Values from experiment

Measurements on CsBeF3 (Pnma, Z = 4, diffraction) yield a cell volume V of 370.9 Å³.

By experiment, one obtains for Cr (bcc, Im-3m, 2 atoms per cell) a cell volume V of 23.84 Å³.

By experiment, one obtains for BeAlSiHO5 (P21/c, Z = 4, diffraction) a cell volume V of 312.1 Å³.

Measurements on PrSi (FeB-type orthorhombic, Pnma, Z = 4, Pnma setting, powder XRD) yield a cell volume V of 192.3 Å³.

Measurements on EuTl (CsCl type, Pm-3m, Z = 1, 298 K) yield a cell volume V of 62.81 Å³.

Measurements on C3H7O2N (P212121, Z = 4, 293 K, diffraction) yield a cell volume V of 430.6 Å³.

By experiment, one obtains for SrO (Fm-3m, 8 atoms per cell, diffraction) a cell volume V of 119.9 Å³.

Measurements on Ba2BiSb2 (Immm, Z = 2, 293 K, diffraction) yield a cell volume V of 365.5 Å³.

By experiment, one obtains for VBO3 (R-3c, hexagonal axes, 30 atoms per cell, diffraction) a cell volume V of 259.3 Å³.

By experiment, one obtains for KRuO4 (scheelite type, I41/a, Z = 4, X-ray diffraction) a cell volume V of 408.7 Å³.

By experiment, one obtains for NdFe12B6 (SrNi12B6 type, R-3m, hexagonal axes, 57 atoms per cell) a cell volume V of 602.8 Å³.

By experiment, one obtains for Pd5InP (tetragonal, P4/mmm, Z = 1) a cell volume V of 106.7 Å³.

Measurements on Mg2Sn (CaF2 type, Fm-3m, Z = 4) yield a cell volume V of 311.7 Å³.

Measurements on MgLiSb (F-43m, Z = 4) yield a cell volume V of 288.8 Å³.

By experiment, one obtains for Al2Au (Fm-3m, 12 atoms per cell, XRD) a cell volume V of 215.9 Å³.

Measurements on La2Zr2O7 (Fd-3m, Z = 8, powder XRD) yield a cell volume V of 1266 Å³.

By experiment, one obtains for C14H22N2NiO4S4 (P-1, 47 atoms per cell, 100 K, diffraction) a cell volume V of 476 Å³.

By experiment, one obtains for TiPbO3 (P4mm, 5 atoms per cell, 158 K, diffraction) a cell volume V of 63.35 Å³.

Measurements on SnI4 (Pa-3, 40 atoms per cell, diffraction) yield a cell volume V of 1829 Å³.

By experiment, one obtains for KTaGe3O9 (P-6c2, 28 atoms per cell, diffraction) a cell volume V of 427 Å³.

By experiment, one obtains for YFe4Cu3O12 (Pn-3, 40 atoms per cell, 100 K, diffraction) a cell volume V of 387.7 Å³.

By experiment, one obtains for Ca3Be2P4H10O20 (P-1, 39 atoms per cell, diffraction) a cell volume V of 384.4 Å³.

Measurements on Mn2P (P-62m, Z = 3, diffraction) yield a cell volume V of 110.4 Å³.

By experiment, one obtains for Mn2Fe3Si3O12 (Ia-3d, Z = 8, diffraction) a cell volume V of 1614 Å³.

Measurements on BaFe2S3 (Cmcm, 24 atoms per cell, powder XRD at room temperature) yield a cell volume V of 523.3 Å³.

By experiment, one obtains for EuGa2 (Imma, Z = 4, 293 K, Guinier X-ray powder diffraction) a cell volume V of 270.6 Å³.

Measurements on TlNiO3 (P21/c, Z = 4, diffraction) yield a cell volume V of 213.2 Å³.

Measurements on C10H6Br6CuN2 (P-1, Z = 1, 295 K, diffraction) yield a cell volume V of 407.6 Å³.

Measurements on UCu5 (AuBe5 type, F-43m, Z = 4) yield a cell volume V of 348.2 Å³.

Measurements on NaInBP2HO9 (P21/c, Z = 4, diffraction) yield a cell volume V of 670.3 Å³.

Measurements on CeIrIn5 (P4/mmm, Z = 1, powder X-ray diffraction) yield a cell volume V of 163.8 Å³.

By experiment, one obtains for CoCr2O4 (Fd-3m, Z = 8, powder) a cell volume V of 578.4 Å³.